DFT results

Task: estimate the r2SCAN result for LiAm3TaO6 (R-3c).
Answer: computed min. direct gap 0.58 eV and computed electronic band gap E_g with SOC included 0.22 eV

Task: estimate the r2SCAN result for Zn₂AgNaF₆ (#15).
Answer: computed min. direct gap 2.69 eV

Q: What does HSE06 give for HgRaF₄ (#15)?
A: The computed min. direct gap is 4.41 eV, the computed electronic band gap E_g with SOC included is 4.26 eV and the computed min. direct gap (incl. SOC) is 4.27 eV.

Task: estimate the r2SCAN+rVV10 result for ordered Ga₀.₅Al₀.₅F₂ (#12).
Answer: computed min. direct gap 4.08 eV

Q: What does HSE06+D3 give for Cd2SeS (P-4m2)?
A: The computed min. direct gap is 1.82 eV, the computed electronic band gap E_g with SOC included is 1.72 eV, the density is 5.35 g cm⁻³ and the energy relative to competing phases is 7 meV per atom.

Task: estimate the HSE06 result for In₃ScS₆ (#146).
Answer: computed min. direct gap 2.51 eV

Task: estimate the r2SCAN result for orthorhombic Cu₈SiS₆.
Answer: computed min. direct gap 1.14 eV
Experiment gives Cu8SiS6 (phase matching PDF 00-039-1198, Pmn21) a band gap of 1.84 eV (film, photoluminescence).

Task: estimate the HSE06 result for VK₄Br₆ (#167).
Answer: computed min. direct gap 4.23 eV

Q: What does HSE06 give for VAcO₃ (#74)?
A: The computed min. direct gap is 2.70 eV and the computed electronic band gap E_g with SOC included is 2.65 eV.

Task: estimate the r2SCAN+U+rVV10 result for Cs4MnCl6 (Cc).
Answer: computed min. direct gap 4.86 eV

Q: What does PBE0 give for TaCuSr₂O₆ (#148)?
A: The computed min. direct gap is 3.33 eV, the density is 7.08 g cm⁻³ and the energy relative to competing phases is 46 meV per atom.

Q: What does HSEsol give for Ta₂MgO₆ (#62)?
A: The computed min. direct gap is 5.29 eV, the density is 7.95 g cm⁻³ and the energy relative to competing phases is 62 meV per atom.
In the lab, Ta2MgO6 (P42/mnm) shows a band gap of 4.28 eV (absorption edge in optical transmission).